First-principles data

GGA-PBEsol predicts that TiPtSi (space group F-43m) has a lowest optical phonon frequency at Γ (imaginary shown as negative) of 258.0 cm-1, a mean linear expansion coefficient α at 300 K of 6.274 10⁻⁶/K, a Grüneisen parameter at 300 K of 1.532, a heat capacity at constant pressure (300 K) of 67.14 J/(mol K) and an entropy at 298.15 K of 78.33 J/(mol K).
PBEsol, harmonic predicts that TbMnN2 (space group P4/mmm) has a ratio of upper to lower edge frequency of the lowest phonon band gap (PBEsol, 1 if no gap) of 1, a harmonic ZPVE at the GGA-PBEsol level of 63.4 meV/atom and a S_vib (298 K, PBEsol) of 85.2 J/(mol K).
In experiments on CsBr (CsCl structure, Pm-3m), the Grüneisen parameter is 2 (high-temperature limit). In experiments on CsBr (Pm-3m), the linear thermal expansion coefficient is 47.4 10⁻⁶/K (295 K) and the standard entropy is 113.05 J/(mol K) (298 K). In experiments on CsBr (cubic, Pm-3m), the heat capacity is 51.76 J/(mol K). PET-OMAD-S (machine-learned potential) predicts that B1 CsBr has a mean linear expansion coefficient α at 300 K of 39.60 10⁻⁶/K, a Grüneisen parameter at 300 K of 1.610, a heat capacity at constant pressure (300 K) of 52.38 J/(mol K) and an entropy at 298.15 K of 117.90 J/(mol K).
PET-OMAD-S (machine-learned potential) predicts that Ga₃As₂Sb (space group I4̄m2) has a lowest optical phonon frequency at Γ (imaginary shown as negative) of 60.76 cm-1, a mean linear expansion coefficient α at 300 K of 7.030 10⁻⁶/K, a Grüneisen parameter at 300 K of 0.751, a heat capacity at constant pressure (300 K) of 141.84 J/(mol K) and an entropy at 298.15 K of 212.88 J/(mol K).
PET-OMAD, anharmonic (SCPH), at 300 K (on a structure that the potential relaxed and DFT didn't) predicts that BiCsF₄ (space group R3̄m) (temperature: 300) has an equilibrium volume at 300 K (SCPH, MLIP) of 20.02 Å³/atom and a S_vib (300 K, SCPH, MLIP) of 220.2 J/(mol K).
As measured, NbN (phase not stated) has a standard entropy of 34.52 J/(mol K) (298 K). PET-OMAD-S (machine-learned potential) predicts that delta′-NbN (space group P63/mmc) has an entropy at 298.15 K of 32.48 J/(mol K).
In the lab, Ir (Fm-3m) shows a linear thermal expansion coefficient of 6.5 10⁻⁶/K (273 to 373 K), a Grüneisen parameter of 2.39, a heat capacity of 25.1 J/(mol K) (298.15 K, evaluated compilation) and a standard entropy of 36 J/(mol K) (298 K). GGA-PBE gives fcc Ir (space group Fm-3m) a mean linear expansion coefficient α at 300 K of 6.765 10⁻⁶/K, a Grüneisen parameter at 300 K of 2.524, a heat capacity at constant pressure (300 K) of 25.07 J/(mol K) and an entropy at 298.15 K of 36.41 J/(mol K).
PET-OMAD-S (machine-learned potential) gives AgPd3 (space group Pm-3m) a mean linear expansion coefficient α at 300 K of 13.75 10⁻⁶/K, a Grüneisen parameter at 300 K of 2.468, a heat capacity at constant pressure (300 K) of 98.48 J/(mol K) and an entropy at 298.15 K of 144.20 J/(mol K).
In experiments on MnP (Pnma), the band gap is 0 eV (a metal, no gap) and the Sommerfeld coefficient is 8.3 mJ/(mol K²) (roughly). PBEsol+DMFT at 600 K with J = 0.38 eV and a fixed double counting, paramagnetic predicts that orthorhombic MnP (space group Pnma) (j: 0.38, double counting: fixed, kelvin: 600) has an energy gap from paramagnetic DMFT of 0.0 eV, a DMFT mass enhancement of 1.4, an electronic specific heat coefficient γ per formula unit from dynamical mean-field theory of 8.2 mJ/(mol K²), a largest dynamically screened local magnetic moment along a single axis in the paramagnetic phase (DMFT) of 0.4 μ_B and a maximum DMFT instantaneous local moment √⟨m_z²⟩ of 1.78 μ_B.
As measured, CsI (CsCl type, Pm-3m) has a Grüneisen parameter of 1.94 (286 K, from expansion, bulk modulus and heat capacity, ultrasonic pulse). As measured, CsI (Pm-3m) has a linear thermal expansion coefficient of 48.3 10⁻⁶/K, a heat capacity of 51.9 J/(mol K) (298 K) and a standard entropy of 30 cal/(mol K) (298.15 K). GGA-PBEsol predicts that NaCl-type CsI has a mean linear expansion coefficient α at 300 K of 39.99 10⁻⁶/K, a Grüneisen parameter at 300 K of 1.629, a heat capacity at constant pressure (300 K) of 52.56 J/(mol K) and an entropy at 298.15 K of 126.18 J/(mol K).
a learned potential, quasi-harmonic to first order, at constant pressure, on a structure that the potential relaxed and DFT didn't gives Cd₄BaAs₁₂ (space group Im3̄) a heat capacity at constant pressure at 300 K by a learned potential of 415 J/(mol K).
PET-OMAD, quasi-harmonic to first order, at constant pressure (on a structure that the potential relaxed and DFT didn't) predicts that half-Heusler IrZrAs has a heat capacity at constant pressure at 300 K by a learned potential of 71.7 J/(mol K).